Calculations on Ir3 La2 P4 Zn1 [#115] with r²SCAN yield a volume per atom of 17 Å³ per atom.
With r²SCAN, we obtain for CaPt2ZnSi [P4/nmm] a volume per atom of 18 Å³ per atom.
With r²SCAN, we obtain for Co4 Mn1 [#87] a volume per atom of 11 Å³ per atom.
With HSE06, we obtain for Ti6CoGa2 [P-62m] a volume per atom of 16 Å³ per atom.
Calculations on Cu1 O8 Sc1 W2 [#15] with r²SCAN yield a volume per atom of 11 Å³ per atom.
Calculations on Cs5Ba4Nb4O16 [Cmmm] with r2SCAN+rVV10 yield a volume per atom of 20 Å³ per atom.
With LDA, we obtain for C₆H₁₄O₅ [#5] (at p = 3 GPa) a volume per atom of 6 Å³ per atom.
With r2SCAN+rVV10, we obtain for CuScSeS [P3m1] a volume per atom of 19 Å³ per atom.
Calculations on Pd2 Y3 Zn1 [#123] with r²SCAN yield a volume per atom of 22 Å³ per atom.
Calculations on Ti2Pt [I4/mmm] with rMS-RPBEl yield a volume per atom of 16 Å³ per atom.
With SCAN+rVV10, we obtain for Ba4 O5 Pb1 [#79] a volume per atom of 20 Å³ per atom.
With r²SCAN, we obtain for Mn6 Ni16 P7 [#225] a volume per atom of 11 Å³ per atom. In the lab, Mn6 Ni16 P7 (Fm-3m) shows a volume of 11.57 Å³/atom (diffraction).
Calculations on B3N2P [I-4m2] (-1.5% biaxial strain in the (110) plane) with GFN1-xTB (tight binding) yield a volume per atom of 8 Å³ per atom.
Calculations on Dy2 Li3 Se6 Tb1 [#12] with r²SCAN yield a volume per atom of 23 Å³ per atom.
With r²SCAN, we obtain for Ba1 Rh4 Sn2 Sr1 [#187] a volume per atom of 24 Å³ per atom.
Calculations on A15 V₃Si [#223] (ε_[110] = +1%, uniaxial) with PBEsol yield a volume per atom of 13 Å³ per atom. Experiment gives unstrained V3Si (Pm-3n) a volume of 13.24 Å³/atom (diffraction).